rhombohedral thorium nitride fluoride (ThNF) (space group R-3m)
functional: r2SCAN
effective mass of conduction electrons within the a–b plane: 0.87 m0

tetragonal Y$_{4}$CO$_{2}$N (space group I4/mmm)
functional: r2SCAN
plasma energy: 4.10 eV
rms electron group velocity at E$_{F}$: 7.35 ×10⁵ m/s
product of electrical resistivity ρ and carrier mean free path λ: 21.5 ×10⁻¹⁶ Ω m²
plasma frequency along the direction where it is lowest: 3.93 eV
max. plasma freq.: 4.19 eV
product of bulk resistivity and mean free path (ρ$_{0λ}$) along the optimal axis: 20.3 ×10⁻¹⁶ Ω m²

ZB gallium monoarsenide, N–Li defect pair (N$_{As}$–Li$_{i}$)
functional: HSE06
remark: the host may rearrange around N_As–Li_i(-1)
complex binding energy (energy cost of separating the pair) for (N$_{As}$-Li$_{i}$)$^{-}$ formed from N$_{As}^{0}$ + Li$_{i}^{+}$ + 2 e⁻: 0.10 eV

tetragonal cadmium beryllium selenide (Cd$_{4}$BeSe$_{5}$) (space group I-4)
functional: r2SCAN+rVV10
D$_{calc}$: 5.54 g/cm³
energy relative to competing phases: 15 meV per atom
cohesive energy: 3.03 eV per atom

La4AgAl3 (space group P4/mmm)
functional: r2SCAN
5d orbital population per La atom (occupied states): 2.3
occupied La 5d band center relative to the Fermi level: -1.71 eV
4f orbital population per La atom (occupied states): 0.1
occupied La 4f band center relative to the Fermi level: -1.02 eV
4d orbital population per Ag atom (occupied states): 9.8
occupied Ag 4d band center relative to the Fermi level: -4.92 eV

Hf7TiO16 (space group P1), interstitial Ti
functional: r2SCAN with HSE06 band edges
remark: further charges may be stable
no. of unpaired electrons for defect charge +4: 0.00
no. of unpaired electrons for defect charge +3: 1

rock-salt YSe (space group Fm-3m), (111) surface, ending in Y over Se
functional: r2SCAN
E$_{vac}$ − E$_{F}$: 3.77 eV

tetragonal Sr$_{2}$Au$_{4}$AgSn$_{3}$ intermetallic (space group P-4m2)
functional: HSE06
electronic DOS in a window of about ±0.4 eV centered on the Fermi energy: 0.317 states/eV per atom

cubic MgPd$_{4}$ intermetallic (space group P2$_{1}$3)
functional: r2SCAN
shear modulus G: 40 GPa
elastic modulus (E): 110 GPa

PtSnSi (space group R-3m)
functional: PBEsol with spin–orbit coupling
plasma frequency ω$_{p}$: 6.5 eV
Fermi velocity v$_{F}$ (rms): 0.91 ×10⁶ m/s
ω$_{log}$: 8.8 meV
λ-weighted rms phonon frequency √⟨ω²⟩: 15 meV
λ⟨ω²⟩: 150 meV²
phonon energy at 50% of the integrated e-ph coupling strength λ: 8.0 meV

Cs2TcP2 (space group Ibam)
functional: HSE06
theoretical E$_{gap}$: 0.00 eV

rhombohedral thallium lutetium sulfide (TlLuS$_{2}$) (space group R-3m)
functional: DD-r2SCANH with spin-orbit coupling
theoretical E$_{gap}$: 1.92 eV

AgCuZnSiTe4 (space group I-4)
functional: PET-MAD-S 1.6 (machine-learned potential)
lowest optical-branch frequency at the BZ center (negative for an imaginary mode): 46.95 cm-1
average lattice thermal conductivity at 300 K: 3.798 W/(m K)
phonon thermal conductivity perpendicular to the c-axis at 300 K: 4.069 W/(m K)
κ$_{L}$ along the c axis at 300 K: 3.258 W/(m K)
average κ$_{L}$ at 300 K (isotopically pure): 3.852 W/(m K)

K4PdP2S8 (space group P-1), electrons
functional: HSE06 with spin–orbit coupling
Seebeck coefficient at 900 K and a carrier concentration of 1e+18 cm⁻³: -713 μV/K
Seebeck coefficient at 900 K and a carrier concentration of 1e+19 cm⁻³: -515 μV/K
Seebeck coefficient at 900 K and a carrier concentration of 1e+20 cm⁻³: -316 μV/K
Seebeck coefficient at 900 K and a carrier concentration of 1e+21 cm⁻³: -107 μV/K

orthorhombic barium yttrium indium selenide (Ba$_{2}$YInSe$_{5}$) (space group Cmc2$_{1}$)
functional: r2SCAN and r2SCAN+rVV10
highest LO frequency of the IR-active modes: 250 cm-1

monoclinic Sr(BF$_{4}$)F (space group C2/c)
functional: r2SCAN
shortest B–F bond length: 1.40 Å
shortest Sr–F bond length: 2.30 Å

C2/m Ta2Te3(20-1) on P6/mmm LaCu2(10-11)
functional: r2SCAN+rVV10
work of interfacial separation: 1.19 J m-2
shortest nearest-neighbour distance across the interface: 2.62 Å
Φ(Ta$_{2}$Te$_{3}$) − Φ(LaCu$_{2}$): 1.63 eV

trigonal barium niobium vanadium oxide (BaNbV$_{2}$O$_{8}$) (space group P-3m1)
functional: r2SCAN+U
electronic density of states at the Fermi level N(E$_{F}$): 0.15 per eV per atom

monoclinic CsAsOF$_{4}$ (space group P2$_{1}$/c)
functional: r2SCAN
conduction-band density-of-states effective mass: 0.85 m0
effective density of states for electrons at T = 300 K: 2e+19 cm⁻³
energy difference between the first and second conduction bands: 0.30 eV
m$_{h}$*: 32 m0
m$_{dh}$*: 21 m0
hole effective density of states (Nv) at 300 K: 2.3e+21 cm⁻³

triclinic Cu$_{5}$Ga$_{4}$ intermetallic (space group P-1)
functional: r2SCAN
Bader partial charge averaged over Cu sites: -0.10 e
Bader partial charge averaged over Ga sites: 0.12 e

monoclinic Ta$_{2}$Te$_{2}$Se$_{3}$S$_{3}$ (space group C2), (2,2) superlattice
functional: PBEsol
atomic volume: 22.6 Å^3/atom

orthorhombic yttrium germanide (Y$_{5}$Ge$_{3}$) (space group Fmmm), substitutional As impurity at the Ge site (9-fold site), 1 of 12 replaced
functional: PET-OMat-S (machine-learned potential)
energy of substitution: -0.83 eV

Mg3ZnCd2S4Se2 (space group P1)
functional: HSE06
remark: doubtful: it includes the strain energy of another functional's geometry
formation energy per atom: -1.15 eV per atom

tetragonal praseodymium cobalt antimonide (PrCoSb$_{2}$) (space group P4/nmm)
functional: r2SCAN
formation energy per atom: -0.68 eV per atom

Hg2SnSiP4 (space group I-4), (001) surface, ending in half a plane of P over HgSn, from the bulk band edges
functional: r2SCAN
surface ionization potential: 5.23 eV

SrVF5 (space group P21/c)
functional: r2SCAN+U
formation energy per atom: -3.67 eV per atom

monoclinic lanthanum yttrium niobium nitride (La$_{3}$Y$_{2}$NbN$_{6}$) (space group C2/m)
functional: r2SCAN
ħω_p (intraband, unscreened): 4.06 eV
lowest unscreened intraband plasma energy over electric-field directions: 3.96 eV
first (lowest) plasmon energy: 1.59 eV
energy width of the transparent range above the plasmon: 0.00 eV
solar absorptance at zero transmittance: 59 %
visible light transmittance of a 10 nm film: 66 %

orthorhombic ordered Cd$_{0.5}$Zn$_{0.5}$Se (space group Pmn2$_{1}$)
functional: r2SCAN and r2SCAN+rVV10
remark: signs depend on the cell's orientation
Pockels coefficient r$_{33}$: 3.14 pm/V
Pockels coefficient r$_{13}$: -1.55 pm/V
Pockels coefficient r$_{23}$: -1.47 pm/V
Pockels coefficient r$_{51}$: -1.44 pm/V
Pockels coefficient r$_{42}$: -1.35 pm/V

tetragonal barium iridium oxide (Ba$_{2}$IrO$_{4}$) (space group I4/mmm), +1% isotropic strain within the (001) plane
functional: r2SCAN
unit-cell parameter a: 4.063 Å
cell parameter along the c axis: 13.27 Å
D$_{calc}$: 8.048 g/cm³
average nearest-neighbour interatomic distance: 2.217 Å
shortest bond length from O to its first coordination sphere: 2.031 Å
longest O–neighbour distance in the first coordination sphere: 2.063 Å
measured: unstrained Ba2IrO4 (K2NiF4-type layered perovskite, tetragonal, I4/mmm): a = 4.03, c = 13.333 Å

Sr3TaAs3O (space group Pnma)
functional: r2SCAN+rVV10
E_above_hull: 0.0 meV per atom
cohesive energy: 4.97 eV per atom
D$_{calc}$: 5.15 g/cm³
SOC-corrected formation energy: -1.694 eV per atom

tetragonal thallium palladium bromide (Tl$_{2}$PdBr$_{4}$) (space group P4/mmm), neutral missing Pd atom, supercell size: 28 atoms, reference: pure elements
functional: HSE06
remark: doubtful: it includes the strain energy of another functional's geometry
formation energy: 3.74 eV

monoclinic CuBSeS (space group Cc), substitutional F impurity at the S site, under the most favorable growth conditions for the defect
functional: r2SCAN with HSE06 band edges
remark: further charges may be stable
formation energy with the Fermi level at midgap: 2.39 eV